The element phosphorus (P) has an ionization energy of 10.49 eV. The ionization energy of the holmium (Ho) atom is 6.02 eV. What is the ionization energy of lutetium (Lu)? It is 5.43 eV. Scandium (Sc) has an ionization energy of 6.56 eV. Platinum (Pt)'s ionization energy is 8.96 eV. For zirconium (Zr), the ionization energy is 6.63 eV. Tables give the ionization energy of beryllium (Be) as 9.32 eV. The measured ionization energy of lead (Pb) is 7.42 eV. Tables give the ionization energy of silver (Ag) as 7.58 eV. Antimony (Sb)'s ionization energy is 8.61 eV.